Calculated properties

| crystal | space group | system | measured | theory | remark | net magnetization [μB per atom] |
|---|---|---|---|---|---|---|
| hexagonal N3 Sc4 Si1 | No. 194 | - | - | r²SCAN | - | 0.00 |
| cubic Bi1 Co1 Cu1 | No. 216 | - | - | HSEsol | - | 0.67 |
| Ta2CrFe3 | R-3m | - | - | LDA | - | 0.05 |
| CoIr5 | Cmmm | - | - | r²SCAN | - | 0.00 |
| trigonal Cu2 F9 K3 Ni1 | No. 164 | - | - | r²SCAN+U | - | 0.00 |
| trigonal Cr1 S4 Se2 V2 | No. 156 | - | - | r²SCAN+rVV10 | - | 0.43 |
| tetragonal Co2 Fe1 Ti1 | No. 123 | - | - | r²SCAN | - | 1.43 |
| defect chalcopyrite CoGa₂S₄ | - | spiral magnetic structure, 120° turn angle | - | PBEsol+U | - | 0.00 |
| Fe3Au8 | C2/m | on the lattice of Fe3Pd8 | - | HSE | - | 0.96 |
| tetragonal Au2 Ti1 | No. 139 | sheared by +1.2% between the [100] and [001] axes | - | GGA-PBEsol | - | 0.10 |
| orthorhombic Ga4 Ru3 Y2 | No. 69 | - | - | r²SCAN | - | 0.00 |
| VPd2Ag | Fmmm | - | - | r²SCAN | - | 0.00 |
| cubic Cr1 Fe1 Si1 V1 | No. 216 | - | - | r²SCAN+SOC | doubtful | 0.25 |
| B20-type MnGe | - | (111) in-plane biaxial strain of -2% | unstrained MnGe (cubic B20 (FeSi type), P213): saturation moment per atom = 1 μB (ceramic, high-field magnetisation) | GGA-PBEsol | - | 0.83 |
| K5Li2Sr2Te3 | P-3m1 | - | - | GGA-PBEsol | - | 0.00 |
| orthorhombic Cr1 Cu1 Sn1 Te4 | No. 74 | - | - | r²SCAN+rVV10 | - | 0.00 |